Computed values

According to GFN1-xTB (tight binding), Ca1 Ga4 O7 in C2/c, monoclinic (+1.5% uniaxial strain along [010], other dimensions held) has an energy relative to the unstrained cell of 1.244 meV/atom and a uniaxial stress, positive in tension of 1.988 GPa.
According to revPBE, In1 Nd4 S9 Sb1 in P43212, tetragonal has a lattice constant a of 10.364 Å and a lattice constant c of 28.311 Å. When it is measured, a = 10.072, c = 27.829 Å (293 K, diffraction).
At the HSE12 level, Al1 O1 Sc3 in P63/mmc, hexagonal shows a lowest optical phonon at the zone centre (negative if imaginary) of 109.6 cm⁻¹.
According to r2SCAN, Mo4 Nb5 in I4/mmm, tetragonal has a states at the Fermi level of 0.62 per eV per atom.
According to r²SCAN+rVV10, ordered Rb0.5K0.5GaCl4 in R-3, rhombohedral has a distance to the next valence band of 0.00 eV.
At the PBEsol level, NiAs-type BaO in P63/mmc shows a lattice thermal conductivity across the c axis at 300 K of 3.935 W/(m K). Experimentally, BaO (Fm-3m) has a thermal conductivity of 3 W/(m K) (ceramic, 298 K).
At the PBEsol level, silicon diselenide (SiSe2) in I-42d, tetragonal (at 1.5 GPa) shows a lowest optical phonon at the zone centre (negative if imaginary) of 70.79 cm⁻¹, a mean lattice thermal conductivity at 300 K of 4.597 W/(m K), a lattice thermal conductivity across the c axis at 300 K of 4.111 W/(m K), a lattice thermal conductivity along the c axis at 300 K of 5.567 W/(m K) and a mean lattice thermal conductivity at 300 K with a single isotope of each element of 4.770 W/(m K).
According to r2SCAN, S1 Si1 Te1 in P21/c, monoclinic has a formation energy of -0.41 eV per atom.
At the r²SCAN+rVV10 level, P6/mmm NbAu2(10-10) on Pnma PbBr2(001) (remark: this method failed a lab check: work of separation) shows a work of separation of 1.72 J/m².
According to r²SCAN+rVV10, BeSi2O5 in Ccc2 has a net magnetic moment of 0.00 μB per atom.
According to r2SCAN, a (001) slab of O11 P1 W3 in P212121, orthorhombic (O termination above P, O, O, O, W, O, O, WO, O, O, O, W, O, O, W, O, O, O, WO, O, O, W, O, O, O, P, O, O, P, O, O, O, W, O, O, WO, O, O and WO) has a tensile surface stress averaged over directions of 1.8 N/m.
At the r2SCAN level, Er2 Fe1 Ga8 in P4/mmm, tetragonal shows a mean Bader basin volume (Er) of 15.4 Å³, a mean Bader basin volume (Fe) of 13.5 Å³ and a mean Bader basin volume (Ga) of 18.7 Å³.
According to PBEsol+DMFT at 600 K, Ir1 O5 V1 in C2/c, monoclinic has a magnetic ions' share of the states at the poorer edge of the gap by DMFT, taken as 0 if there is no gap or a wide band sets it of 0.00 %.
At the r2SCAN level, Ir1 P1 Te1 in P21/c, monoclinic (at 600 K) shows a lattice thermal conductivity within one 100 nm grain (a) of 10 W/(m K), a lattice thermal conductivity within one 100 nm grain (b) of 10 W/(m K) and a lattice thermal conductivity within one 100 nm grain (c) of 12 W/(m K).
According to r²SCAN+rVV10, ordered Ba3PBr1.5Cl0.5 in C2/m, monoclinic has a field gradient Vzz (P) of -0.79 ×10²¹ V/m², a field gradient's asymmetry (P) of 0.91, a field gradient Vzz (Cl) of -1.12 ×10²¹ V/m², a field gradient's asymmetry (Cl) of 0.22, a quadrupole coupling size (Cl) of 2.21 MHz and a highest NQR line (Cl) of 1.11 MHz.
At the PBEsol level, chalcopyrite ZnSiP2 in I-42d shows a lattice constant a of 5.358 Å and a lattice constant c of 10.46 Å. In the lab, it shows a = 5.4, c = 10.441 Å (chalcopyrite, 298 K).
According to r2SCAN, PtSe in P42/mmc (remark: without LO-TO splitting) has a highest zone-center phonon frequency of 286 cm⁻¹.
At the r²SCAN+rVV10 with HSE06 band edges level, the point defect Va_S in Hf2 S6 Te1 in C2/m, monoclinic (site 4i at 0.49 0 0.74) shows a zero phonon line (electron capture at charge +2) of 1.03 eV, a relaxation energy (electron capture at charge +2) of 0.77 eV, a mean phonon energy (electron capture at charge +2) of 26 meV, a lower bound on the Huang Rhys factor (electron capture at charge +2) of 29.3 and a classical barrier to nonradiative capture (electron capture at charge +2) of 0.02 eV.
According to r2SCAN, In1 Mn1 Pt6 in Fm-3m, cubic has a plasma frequency of 4.76 eV, a rms Fermi velocity of 3.79 ×10⁵ m/s and a resistivity times mean free path of 8.89 ×10⁻¹⁶ Ω m².
According to r²SCAN+rVV10, C26H24N2NiO2S4 in P-1, triclinic has a bulk modulus of 12 GPa.
At the PBEsol level, ordered Zr4CuAs0.5P0.5 in P4/m, tetragonal (at 20 GPa) shows a volume of 16.5 Å³ per atom.
At the r²SCAN+rVV10 level, ordered Rb0.25Na0.5Li0.25I in Cmcm, orthorhombic shows an energy above hull of 13 meV/atom, a cohesive energy of 2.81 eV/atom, a density of 3.75 g/cm³ and a formation energy with spin-orbit coupling of -1.482 eV/atom.
At the r2SCAN level, As1 Pd6 Sr2 Zn1 in C2/m, monoclinic shows a states at the Fermi level per eV per atom of its element (Sr 4d) of 0.14, a states at the Fermi level per eV per atom of its element (Pd 4d) of 0.23, a states at the Fermi level per eV per atom of its element (Zn 3d) of 0.010, a states at the Fermi level per eV per atom of its element (As 4s) of 0.031 and a states at the Fermi level per eV per atom of its element (As 4p) of 0.68.
According to r2SCAN, a (001) slab of B3 Co1 Ti1 in Cmcm, orthorhombic (B3 Co1 Ti1 termination above B3 Co1 Ti1) has a tensile surface stress averaged over directions of 1.8 N/m.